Simulation summary

Task: estimate the r2SCAN result for ordered PdHg0.5Cd0.5 in I4/mmm.
Answer: ΔH_f -0.35 eV per atom

Q: What does r2SCAN give for ordered Mg0.5Cd0.5Ni3N in Fm-3m?
A: The ΔH_f is -0.15 eV per atom.

Q: What does HSE06 give for Cu3ScS3 in R-3?
A: The ΔH_f is -0.97 eV per atom.

Task: estimate the rSCAN result for KSnP in P63mc (remark: doubtful: it includes the strain energy of another functional's geometry).
Answer: ΔH_f -0.44 eV per atom

Q: What does r2SCAN+rVV10 give for jeppeite (potassium hexatitanate) in C2/m?
A: The ΔH_f is -3.25 eV per atom.

Task: estimate the PBEsol result for Zn5Al in P63/mmc.
Answer: ΔH_f 0.02 eV per atom

Q: What does r2SCAN give for TiNbB4 in P6/mmm?
A: The ΔH_f is -0.95 eV per atom.

Q: What does PET-MAD-S 1.6 (machine-learned potential) give for NaAlGe in P4/nmm?
A: The ΔH_f is -0.26 eV per atom.

Task: estimate the r2SCAN+rVV10 result for half-Heusler YNiSb.
Answer: ΔH_f -1.00 eV per atom

Q: What does r2SCAN+rVV10 give for Tl2MgBr4 in I4/mmm?
A: The ΔH_f is -1.24 eV per atom.

Task: estimate the r2SCAN result for Pd2PbSb in P-6m2.
Answer: ΔH_f -0.37 eV per atom

Q: What does r2SCAN+rVV10 give for dipotassium tetrafluoroberyllate in Pnma?
A: The ΔH_f is -3.36 eV per atom.

Task: estimate the r2SCAN result for SrCa2BN3 in P4/mmm.
Answer: ΔH_f -1.17 eV per atom

In experiments on Ta2O5 (phase not stated), the formation enthalpy is -489 kcal/mol (298 K).
Q: What does optB88-vdW give for ditantalum pentoxide in Pmmn?
A: The ΔH_f is -3.15 eV per atom.

Measurements on Na3AlH6 (P21/c) find a formation enthalpy of -238 kJ/mol.
Task: estimate the PBEsol result for sodium hexahydroaluminate in R-3.
Answer: ΔH_f -0.19 eV per atom

Task: estimate the r2SCAN+rVV10 result for Sr3Ge3H2 in C2/m.
Answer: ΔH_f -0.65 eV per atom